Calculated properties

[DFT (r2SCAN)] BaNdZn3GaO7 (P63mc): density of states effective mass for electrons = 0.33 m_e, effective DOS Nc (T = 300 K) = 4.8e+18 per cm³, E_CB2 − E_CB1 = 1.66 eV, hole mass = 3.1 m_e, hole density-of-states effective mass = 8.4 m_e, effective DOS Nv (T = 300 K) = 6.1e+20 per cm³
[DFT (r2SCAN)] orthorhombic intermetallic La2PdIn3 (Pmm2, orthorhombic): ωp = 3.43 eV, square root of the mean-square Fermi velocity = 4.68 ×10⁵ m/s, ρ0λ product = 20.8 ×10⁻¹⁶ Ω m², minimum plasma frequency = 1.89 eV, ωp,max = 4.96 eV, ρλ along the most favorable axis = 10.1 ×10⁻¹⁶ Ω m²
[r2SCAN with spin–orbit coupling] triclinic Ag2CuAsO4 (P1, triclinic), conduction-band electrons (remark: The undoped crystal's own electrons and holes change the coefficient by 10 μV/K or more up to 10¹⁸ per cm³ at 300 K, up to 10¹⁹ at 600 K and up to 10²⁰ at 900 K, and the second set's often at heavier doping and lower temperature too. Those values hang on the gap, and on giving electrons and holes the same relaxation time. r2SCAN usually makes a gap too narrow. HSE06 gives these bands a gap of 1.07 eV): Seebeck coefficient S at T = 600 K and doping concentration 1e+18 cm⁻³ = -220 μV/K, Seebeck coefficient S at T = 600 K and doping concentration 1e+19 cm⁻³ = -258 μV/K, Seebeck coefficient S at T = 600 K and doping concentration 1e+20 cm⁻³ = -204 μV/K, Seebeck coefficient S at T = 600 K and doping concentration 1e+21 cm⁻³ = -50 μV/K
[DFT (r2SCAN)] Hg2ZnSe3 (Imm2), (010) surface: VBM depth below vacuum = 5.7 eV
[HSE06 with spin–orbit coupling] trigonal YSc2N3 (yttrium scandium nitride) (P-3m1, trigonal): undoped electrical conductivity over relaxation time along the a axis at 600 K = 0.0011 ×10¹⁸ per Ω m s, undoped electrical conductivity over relaxation time along the a axis at 900 K = 0.041 ×10¹⁸ per Ω m s, σcc/τ at zero doping and T = 600 K = 0.0011 ×10¹⁸ per Ω m s, σcc/τ at zero doping and T = 900 K = 0.042 ×10¹⁸ per Ω m s
[hybrid DFT (HSE06)] monoclinic PtAu(SO4)2 (C2/m, monoclinic): largest unsigned sphere-projected magnetic moment among platinum sites = 0.57 μ_B
[hybrid DFT (HSE06)] orthorhombic InGaBiAs (indium gallium bismuth arsenide) (Pmm2, orthorhombic), 3:3 superlattice (remark: doubtful: it includes the strain energy of another functional's geometry): E_form = -0.2 eV per atom
[BLYP] parawollastonite-type CdSiO3: volume per atom = 14 Å³/atom [lab value: volume = 12.62 Å³/atom (293 K, diffraction)]